* AgGaMgTe<sub>3</sub> (Cm): PET-MAD-S 1.6 (machine-learned potential) lowest optical phonon frequency at Γ (imaginary shown as negative) 36.99 1/cm, κ<sub>l</sub>,avg (300 K) 2.816 W/mK, Tr(κ<sub>L</sub>)/3 at 300 K with zero isotopic mass variance 2.848 W/mK
* GaInS<sub>3</sub> (P2<sub>1</sub>/m), on the lattice of InGaSe3: rVV10 lowest optical phonon frequency at Γ (imaginary shown as negative) 16.79 1/cm
* BaCd<sub>2</sub> (P6/mmm): DFT (r2SCAN) (remark: doubtful: it relaxed to a cell whose proportions differ from the given one's by over 8%) lowest optical phonon frequency at Γ (imaginary shown as negative) 74.83 1/cm
* CuNi (R-3m): PET-OMat-S (machine-learned potential) lowest optical phonon frequency at Γ (imaginary shown as negative) 91.29 1/cm
* palmierite-type Ba<sub>3</sub>Nb<sub>2</sub>O<sub>8</sub> (R-3m), -3% biaxial strain in the (10-10) plane, other dimensions held: DFT (r2SCAN) lowest optical phonon frequency at Γ (imaginary shown as negative) -55.99 1/cm, average high-frequency dielectric constant 3.684, n<sub>avg</sub> (long-wavelength limit, mean over directions) 1.919
* AlTi<sub>3</sub>Zn<sub>2</sub> (P4/mmm): SevenNet-0 (machine-learned potential) lowest optical phonon frequency at Γ (imaginary shown as negative) 86.22 1/cm
* Li<sub>2</sub>S<sub>3</sub>SeSnZn (P1): DFT-PBEsol lowest optical phonon frequency at Γ (imaginary shown as negative) 80.10 1/cm, average high-frequency dielectric constant 5.534, n<sub>avg</sub> (long-wavelength limit, mean over directions) 2.352
* Al<sub>4</sub>As<sub>8</sub>Ga<sub>3</sub>In (R3m): MACE-MPA-0 (machine-learned potential) lowest optical phonon frequency at Γ (imaginary shown as negative) 28.08 1/cm
* CdNaSe<sub>2</sub>Tl (C2/m): PET-OMAD-S (machine-learned potential) lowest optical phonon frequency at Γ (imaginary shown as negative) 28.03 1/cm
* Y2Pt6B (Fm-3m): DFT-PBEsol lowest optical phonon frequency at Γ (imaginary shown as negative) 76.19 1/cm
* Sr4NiPtCu2P4 (Imm2): MACE-MPA-0 (machine-learned potential) lowest optical phonon frequency at Γ (imaginary shown as negative) 67.71 1/cm
* Bi<sub>2</sub>GeO<sub>5</sub> (Cmc2<sub>1</sub>), +1.5% biaxial strain in the (100) plane: DFT (r2SCAN) lowest optical phonon frequency at Γ (imaginary shown as negative) 60.09 1/cm, average high-frequency dielectric constant 4.782, n<sub>avg</sub> (long-wavelength limit, mean over directions) 2.187
* In3Al2P3Sb2 (R3m), +2.25% shear strain between [11-20] and [0001]: SevenNet-0 (machine-learned potential) lowest optical phonon frequency at Γ (imaginary shown as negative) 24.32 1/cm
* Al<sub>2</sub>NbW<sub>5</sub> (P-4m2): PET-OMAD-S (machine-learned potential) lowest optical phonon frequency at Γ (imaginary shown as negative) 107.1 1/cm
* Al<sub>3</sub>As<sub>2</sub>N (P3m1): DFT (r2SCAN) lowest optical phonon frequency at Γ (imaginary shown as negative) 69.61 1/cm
* In2S3 (R-3c), +3% shear strain between [0001] and [1-100]: DFT (LDA) lowest optical phonon frequency at Γ (imaginary shown as negative) 61.00 1/cm
* GeIrPdSi (P4mm): PET-OMat-S (machine-learned potential) lowest optical phonon frequency at Γ (imaginary shown as negative) -39.56 1/cm
* Cd4SnS5 (I4/mmm): DFT-PBEsol lowest optical phonon frequency at Γ (imaginary shown as negative) 40.28 1/cm
* C54 Ge<sub>2</sub>Ti, +1% biaxial strain in the (001) plane: DFT (r2SCAN) lowest optical phonon frequency at Γ (imaginary shown as negative) 92.22 1/cm
* LaNiO2 (P4/mmm): DFT (LDA) lowest optical phonon frequency at Γ (imaginary shown as negative) 111.2 1/cm
* Ru<sub>4</sub>ScV<sub>3</sub> (P4/mmm): DFT-PBEsol lowest optical phonon frequency at Γ (imaginary shown as negative) 123.8 1/cm
* As<sub>3</sub>Cd<sub>2</sub>GePSi (P1), on the lattice of Zn2SiGePAs3: DFT-PBEsol lowest optical phonon frequency at Γ (imaginary shown as negative) 22.29 1/cm
* BiLiSr (P-6m2): DFT-PBEsol lowest optical phonon frequency at Γ (imaginary shown as negative) 74.98 1/cm
* NiAs-type BaO: DFT-PBEsol lowest optical phonon frequency at Γ (imaginary shown as negative) 81.00 1/cm, κ<sub>l</sub>,avg (300 K) 4.125 W/mK, κ<sub>L</sub> (⊥ c, 300 K) 3.828 W/mK, κ<sub>L</sub> along the c axis at 300 K 4.719 W/mK, Tr(κ<sub>L</sub>)/3 at 300 K with zero isotopic mass variance 4.134 W/mK [observed: BaO (Fm-3m): thermal conductivity 2.3 W/(m K) (300 K), thermal conductivity 3 W/(m K) (ceramic, 298 K), thermal conductivity 3 W/(m K) (300 K, experimental value quoted from Landolt-Börnstein)]
* Ba<sub>2</sub>OP<sub>2</sub>Pb<sub>2</sub> (I4/mmm): DFT-PBEsol lowest optical phonon frequency at Γ (imaginary shown as negative) -56.59 1/cm
* AuMgPdTi (F-43m): PET-MAD-S 1.6 (machine-learned potential) lowest optical phonon frequency at Γ (imaginary shown as negative) 63.99 1/cm
* CaGaH<sub>5</sub> (P2<sub>1</sub>), +3% biaxial strain in the (001) plane: DFT (r2SCAN) lowest optical phonon frequency at Γ (imaginary shown as negative) 42.95 1/cm
* IrRuSi<sub>2</sub>Y (I-4m2): DFT-PBEsol lowest optical phonon frequency at Γ (imaginary shown as negative) 135.8 1/cm, phonon contribution to the basal-plane electrical resistivity at 300 K 14.80 micro-ohm cm, ρ<sub>ph</sub>(300 K) along c 6.761 micro-ohm cm, λ 0.225, electronic mean free path at T = 300 K 13.51 nm
* Ge<sub>4</sub>HfMo (C2/m): PET-OMat-S (machine-learned potential) lowest optical phonon frequency at Γ (imaginary shown as negative) 116.6 1/cm
* AuPt<sub>2</sub>Y<sub>2</sub> (Immm): DFT-PBEsol lowest optical phonon frequency at Γ (imaginary shown as negative) 63.18 1/cm, λ 0.327, electronic mean free path at T = 300 K 8.667 nm
* ScGaAl2N4 (Pmm2): DFT-PBEsol lowest optical phonon frequency at Γ (imaginary shown as negative) 149.3 1/cm, average high-frequency dielectric constant 5.663, n<sub>avg</sub> (long-wavelength limit, mean over directions) 2.380
* AlAs<sub>4</sub>Ga<sub>2</sub>In (Amm2), -3% uniaxial strain along [100]: hybrid DFT (HSE06) lowest optical phonon frequency at Γ (imaginary shown as negative) 49.33 1/cm